First-principles data

When GeLi₂RaS₄ (I4̄2m, tetragonal) is calculated with r2SCAN, the field gradient Vzz (Li) is 0.174 ×10²¹ V/m², the field gradient's asymmetry (Li) is 0.00, the quadrupole coupling size (Li) is 0.168 MHz, the highest NQR line (Li) is 0.084 MHz, the field gradient Vzz (Ra) is -5.29 ×10²¹ V/m² and the field gradient's asymmetry (Ra) is 0.00.

When Ag(111) on top of Li₃PO₄(010) is calculated with r²SCAN+rVV10 (remark: this method failed a lab check: a work of adhesion's change between two substrates), the work of separation is 0.530 J/m², the work of adhesion (at most twice the metal's surface energy) is 0.527 J/m² and the contact angle is 125 degrees.

When Mg₂Pd₂ScZn₂ (C2/m, monoclinic) is calculated with r2SCAN, the plasma frequency is 6.05 eV, the rms Fermi velocity is 7.76 ×10⁵ m/s, the resistivity times mean free path is 11.0 ×10⁻¹⁶ Ω m², the lowest plasma frequency is 5.74 eV, the highest plasma frequency is 6.20 eV and the resistivity times mean free path along best axis is 10.5 ×10⁻¹⁶ Ω m².

When SrO(100) on ScAlN₂(010) [wurtzite (10-10)] is calculated with r²SCAN+rVV10 with HSE06 band edges, the valence offset (film less substrate) is -2.09 eV and the conduction offset (film less substrate) is -1.52 eV.

We ran HSE06 with spin–orbit coupling on valence-band holes in BiO₃Y (Pnma, orthorhombic) and found that its Seebeck coefficient at 600 K (doping 1e+18 per cm³) is 646 μV/K, its Seebeck coefficient at 600 K (doping 1e+19 per cm³) is 448 μV/K, its Seebeck coefficient at 600 K (doping 1e+20 per cm³) is 255 μV/K and its Seebeck coefficient at 600 K (doping 1e+21 per cm³) is 102 μV/K.

When Fm-3m NbN(100) on P-3m1 Ge2Sb2Te5(0001) is calculated with r²SCAN+rVV10, the shortest distance across is 3.07 Å and the interface dipole is -0.87 eV.

When C₆H₁₄Cl₂MnN₂O₄ (P2₁, monoclinic) is calculated with r²SCAN+rVV10, the elastic constant (C46) is -1.0 GPa.

We ran r2SCAN on BiO₅Tc (P2₁2₁2₁, orthorhombic) and found that its magnetic moment is 0.0 μB/atom.

When IrNb₂Ti₂ (I4/mmm, tetragonal) is calculated with r2SCAN, the nearest neighbours (Ti–Ir) is 2.72 Å and the nearest neighbours (Nb–Nb) is 2.78 Å.

When C₈H₈Cl₄N₄Pt (Cmce, orthorhombic) is calculated with r²SCAN+rVV10, the electrons per atom (filled shells, H 1s) is 0.7, the band centre from the valence band top (filled shells, H 1s) is -5.83 eV, the electrons per atom (filled shells, Cl 3p) is 5.4 and the band centre from the valence band top (filled shells, Cl 3p) is -1.45 eV.

When NaYRuH6 (F-43m) is calculated with DD-RSH-CAM+SOC, the computed smallest direct gap is 5.026 eV.

When CoS₅Y₇ (Cmcm, orthorhombic) is calculated with r2SCAN, the states at the Fermi level is 0.40 per eV per atom.

When BiMg₂Se (R3̄m, rhombohedral) is calculated with r2SCAN, the unscreened plasma energy of free electrons is 4.73 eV, the least unscreened plasma energy over polarisations is 0.58 eV, the lowest plasmon is 15.37 eV, the interband onset is 1.23 eV and the sunlight absorbed by an opaque piece is 53 %.

When Er₃Li₄S₈Tm (R3̄m, rhombohedral) is calculated with HSE06 (remark: 4f levels left out), the computed band gap is 2.9 eV.

We ran HSE06 on BPSe₄(100) surface (I4̄, tetragonal) (11.2 Å thin film) and found that its surface electron affinity is 3.8 eV.

When BaCu₅P₂Pd (P4/mmm, tetragonal) is calculated with r2SCAN, the interband ε2 (3 eV) is 8.9 and the interband ε2 (5 eV) is 5.4.

When F₆KMoSr (P3̄1c, trigonal) is calculated with r²SCAN+U shifted to the HSE06 gap, the refractive index at long wavelengths is 1.47, the electronic permittivity is 2.16, the refractive index at 589 nm is 1.48, the birefringence at long wavelengths is 0.031, the birefringence at 589 nm is 0.033 and the Abbe number is 67.

When HfCoGa5 (P4/mmm) is calculated with r2SCAN, the quadrupole coupling size (Co) is 3.42 MHz and the highest NQR line (Co) is 0.733 MHz.

When MgO₆VY₂ (C2/m, monoclinic) is calculated with HSE06, the computed least direct gap is 3.03 eV.

We ran PBEsol on a P atom occupying a Te lattice site in ordered YTe₀.₅S₀.₅ (R3m, rhombohedral) (substituted fraction x = 1/13) (remark: doubtful: the average over energy may be far from the value at the Fermi level itself, and can even change the other way) and found that its density of states within about 0.4 eV of the Fermi level is 0.237 states/eV per atom.

When a dilute Cu solute in Ti2BC (Cmcm) is calculated with r2SCAN, the heat of solution of Cu is 1.69 eV, the heat of solution of Cu at saturation is 1.79 eV, the change of volume by one atom of Cu is 7.8 Å³ and the excess of the heat at saturation over that from the element is 0.10 eV.

We ran r2SCAN on Ru2HfSn (P4/mmm) and found that its states at Fermi level with spin-orbit coupling is 0.05 per eV per atom.

In experiments on BiMn2O5 (Pbam), a = 7.53, b = 8.528, c = 5.754 Å (orthorhombic Pbam, phase P1 (magnetic ground state), 10 K, synchrotron powder XRD, on the paper's own axes). We ran PBEsol on BiMn2O5 (Pbam) and found that its lattice constant a is 7.428 Å, its lattice constant b is 8.534 Å and its lattice constant c is 5.687 Å.

We ran r2SCAN on Au₆YZn₆ (P6/mmm, hexagonal) and found that its interband ε2 (0.5 eV) is 90, its interband ε2 (0.75 eV) is 80, its interband ε2 (1 eV) is 61, its interband ε2 (1.25 eV) is 57, its interband ε2 (1.5 eV) is 37 and its interband ε2 (2 eV) is 20.

When Ca₆Ge₂O (Fm3̄m, cubic) is calculated with r2SCAN, the energy above hull is 90 meV/atom, the cohesive energy is 3.69 eV/atom and the density is 3.05 g/cm³.

We ran r2SCAN on Li₂CmMo₄PoO₁₆ (P4̄, tetragonal) and found that its largest spin moment within a sphere is 6.47 μB.

We ran r2SCAN on K₅Te₃ (I4/m, tetragonal) and found that its density is 3.15 g/cm³, its energy above competing phases is -4 meV/atom and its cohesive energy is 2.56 eV/atom.

We ran r2SCAN on AuIn₈Pd₆ (R3̄, rhombohedral) and found that its volume is 20 Å³/atom.

We ran r²SCAN+rVV10 with HSE06 band edges on a Sb-site vacancy in CdGa₄Sb₄Se (R3m, rhombohedral) (3a position with (x, y, z) = (0, 0, 0.95)) (remark: further charges may be stable) and found that its emission width at 300 K (electron capture at charge 0) is 0.25 eV.

When the Mössbauer signal from 193Ir nuclei in IrPS (Pca2₁, orthorhombic) is calculated with r2SCAN, the isomer shift against Ir metal (Ir) is 0.02 mm/s.

We ran r²SCAN+rVV10 on Ag₂Cl₈SnTl (P1̄, triclinic) and found that its states at the Fermi level per eV per atom of its element (Tl 6s) is 0.75, its states at the Fermi level per eV per atom of its element (Tl 6p) is 0.013, its states at the Fermi level per eV per atom of its element (Ag 4d) is 0.14, its states at the Fermi level per eV per atom of its element (Sn 5s) is 0.007, its states at the Fermi level per eV per atom of its element (Sn 5p) is 0.003 and its states at the Fermi level per eV per atom of its element (Cl 3p) is 0.15.

When Ca2La2Co (P4/mmm) is calculated with r2SCAN, the quadrupole coupling size (Co) is 90.9 MHz and the highest NQR line (Co) is 19.5 MHz.